Calculated properties

Y3MnAl3Si2(10-10) surface (P-62m), 11.8 Å thick film by HSE03 (remark: not the ground state) → calculated electronic band gap 0.0 eV
CdAlSbSe (R3m), with the lattice vectors of CdAlSbS by HSE06 hybrid DFT → calculated electronic band gap 1.5 eV
Ti3VN4 (Cmmm) by HSE06 hybrid DFT → calculated electronic band gap 0.0 eV
YCu2 (P6/mmm) by r2SCAN meta-GGA → calculated electronic band gap 0.0 eV; vs experiment: YCu2 (Imma): band gap = 0 eV (a metal, no gap)